{"formula": "UPdBa2O6", "sg": "Fm-3m, #225", "xc": "r²SCAN+U", "maximum magnetic moment on an individual atom [μ_B]": 1.20, "magnetization [T]": 0.00, "min(E_non-FM) − E_FM [meV per magnetic atom]": -1}
{"formula": "iseite (Mo3Mn2O8)", "xc": "r2SCAN", "remark": "the magnetic order is undecided", "maximum magnetic moment on an individual atom [μ_B]": 4.07, "magnetization [T]": 0.00, "min(E_non-FM) − E_FM [meV per magnetic atom]": -20, "experiment": "ordered moment = 4.2 μB (for Mn, with the two Mn sites' moments constrained to be equal, at 2 K, by neutron diffraction, on a powder)"}
{"formula": "MnNiSe2", "sg": "R3m, #160", "xc": "r2SCAN", "maximum magnetic moment on an individual atom [μ_B]": 4.09, "magnetization [T]": 0.00, "min(E_non-FM) − E_FM [meV per magnetic atom]": -190}
{"formula": "Ba6Co5NbO17", "sg": "P-42m", "xc": "r²SCAN+U", "maximum magnetic moment on an individual atom [μ_B]": 2.92, "magnetization [T]": 0.00, "magnitude of the spin polarization at the Fermi level [%]": 0.0, "min(E_non-FM) − E_FM [meV per magnetic atom]": -58}
{"formula": "V2ZrLi2O5", "sg": "P-1, #2", "xc": "r2SCAN", "maximum magnetic moment on an individual atom [μ_B]": 1.97, "magnetization [T]": 0.00, "min(E_non-FM) − E_FM [meV per magnetic atom]": -297}
{"formula": "Ti2TaNb", "sg": "Cmmm", "xc": "r2SCAN", "maximum magnetic moment on an individual atom [μ_B]": 0.78, "magnetization [T]": 0.35, "magnitude of the spin polarization at the Fermi level [%]": 24, "min(E_non-FM) − E_FM [meV per magnetic atom]": 9}
{"formula": "MnLiNaO3", "sg": "C2/m, #12", "xc": "r2SCAN", "maximum magnetic moment on an individual atom [μ_B]": 2.51, "magnetization [T]": 0.00, "min(E_non-FM) − E_FM [meV per magnetic atom]": -5}
{"formula": "HgFe2Se4", "sg": "Fd-3m", "xc": "r²SCAN+rVV10", "maximum magnetic moment on an individual atom [μ_B]": 3.66, "magnetization [T]": 0.00, "magnitude of the spin polarization at the Fermi level [%]": 0.0, "min(E_non-FM) − E_FM [meV per magnetic atom]": -131}
{"formula": "Cr2RbOS2", "sg": "Pmma, #51", "xc": "r2SCAN", "maximum magnetic moment on an individual atom [μ_B]": 2.77, "magnetization [T]": 0.00, "magnitude of the spin polarization at the Fermi level [%]": 0.0, "min(E_non-FM) − E_FM [meV per magnetic atom]": -113}
{"formula": "CuAgRbF5", "sg": "C2/c, #15", "xc": "r²SCAN+rVV10", "maximum magnetic moment on an individual atom [μ_B]": 1.04, "magnetization [T]": 0.00, "magnitude of the spin polarization at the Fermi level [%]": 0.0, "min(E_non-FM) − E_FM [meV per magnetic atom]": -13}
{"formula": "ferric antimonate", "sg": "I41md, #109", "xc": "HSE06", "maximum magnetic moment on an individual atom [μ_B]": 4.04, "magnetization [T]": 0.00, "min(E_non-FM) − E_FM [meV per magnetic atom]": -94}
{"formula": "FeRb2Cl6", "sg": "Fm-3m, #225", "xc": "r²SCAN+U+rVV10", "maximum magnetic moment on an individual atom [μ_B]": 3.78, "magnetization [T]": 0.20, "magnitude of the spin polarization at the Fermi level [%]": 99, "min(E_non-FM) − E_FM [meV per magnetic atom]": 13}